{"formula": "trigonal CuZnTeI", "sg": "P3m1, no. 156", "xc": "hybrid DFT (HSE06)", "volume per atom [Å^3/atom]": 28.9}
{"formula": "monoclinic Li2NiPtO4", "sg": "P2/m, no. 10", "xc": "hybrid DFT (HSE06)", "volume per atom [Å^3/atom]": 9.3}
{"formula": "trigonal InAuB2C2", "sg": "P-3m1, no. 164", "xc": "rVV10", "volume per atom [Å^3/atom]": 12.9}
{"formula": "antifluorite Mg2Ge", "sg": "Fm-3m, no. 225", "case": "at p = 3 GPa", "xc": "DFT-LDA", "volume per atom [Å^3/atom]": 20.2}
{"formula": "orthorhombic V2IrB2", "sg": "Immm, no. 71", "xc": "DFT (r2SCAN)", "volume per atom [Å^3/atom]": 10.4}
{"formula": "hexagonal Th2Os", "sg": "P6/mmm, no. 191", "xc": "r2SCAN+rVV10", "volume per atom [Å^3/atom]": 28.7}
{"formula": "zincblende ZnS", "sg": "F-43m, no. 216", "case": "+0.75% uniaxial deformation along [111]", "xc": "Stillinger-Weber (force field)", "volume per atom [Å^3/atom]": 19.8, "experiment": "unstrained ZnS (F-43m): volume = 20.51 Å³/atom (diffraction)"}
{"formula": "orthorhombic Na3Bi3V2O10", "sg": "Amm2, no. 38", "xc": "r2SCAN+U", "volume per atom [Å^3/atom]": 16.5}
{"formula": "rutile IrO2", "case": "(100) biaxial strain, ε = -2.25%", "xc": "optB88-vdW", "volume per atom [Å^3/atom]": 10.7, "experiment": "unstrained IrO2 (P42/mnm): volume = 10.68 Å³/atom (diffraction)"}
{"formula": "monoclinic La2Fe5Ni12", "sg": "C2/m, no. 12", "xc": "DFT (r2SCAN)", "volume per atom [Å^3/atom]": 13.2}
{"formula": "tetragonal Ag2InGaS4", "sg": "I-4, no. 82", "xc": "DFT (r2SCAN)", "volume per atom [Å^3/atom]": 23.1}
{"formula": "InGaO2", "sg": "R-3m", "xc": "PET-OMAD-S (machine-learned potential)", "volume per atom [Å^3/atom]": 12.7}
{"formula": "monoclinic BaAuSb2", "sg": "P21/m, no. 11", "xc": "DFT (r2SCAN)", "volume per atom [Å^3/atom]": 31.6}
{"formula": "monoclinic SrP2", "sg": "P21/m, no. 11", "xc": "r2SCAN+rVV10", "volume per atom [Å^3/atom]": 25.6}
{"formula": "TiVO4", "sg": "P-421m", "case": "+1% biaxial strain in the (001) plane", "xc": "DFT (PBE)", "volume per atom [Å^3/atom]": 10.5}
{"formula": "alpha-NiS", "sg": "P63/mmc", "xc": "DFT (r2SCAN)", "volume per atom [Å^3/atom]": 13.2, "experiment": "volume = 13.71 Å³/atom (300 K, diffraction)"}
{"formula": "Hf3ZrS5Se3", "sg": "Pm", "xc": "PET-OMAD-S+D3(BJ) (machine-learned potential)", "volume per atom [Å^3/atom]": 21.1}
{"formula": "orthorhombic BN", "sg": "Fmm2, no. 42", "xc": "GFN1-xTB (tight binding)", "volume per atom [Å^3/atom]": 9.3, "experiment": "BN (F-43m): volume = 5.91 Å³/atom (diffraction)"}
{"formula": "rhombohedral CaHf2N2Se2", "sg": "R-3m, no. 166", "xc": "DFT (PBE)", "volume per atom [Å^3/atom]": 17.7}
{"formula": "CsKBr2", "sg": "P4/mmm", "xc": "PET-OMAD-S (machine-learned potential)", "volume per atom [Å^3/atom]": 41.8}
{"formula": "rhombohedral Mg2NCl", "sg": "R3m, no. 160", "xc": "DFT (r2SCAN)", "volume per atom [Å^3/atom]": 14.3}
{"formula": "cubic FeCo8Se8", "sg": "Fm-3m, no. 225", "xc": "DFT (PBEsol)", "volume per atom [Å^3/atom]": 15.3}
{"formula": "Ir3Sn3Si4", "sg": "Im-3m", "xc": "DFT (PBE)", "volume per atom [Å^3/atom]": 17.6}
{"formula": "Sr2CeTa2N6", "sg": "I4/mmm", "xc": "DFT (r2SCAN)", "volume per atom [Å^3/atom]": 14.9}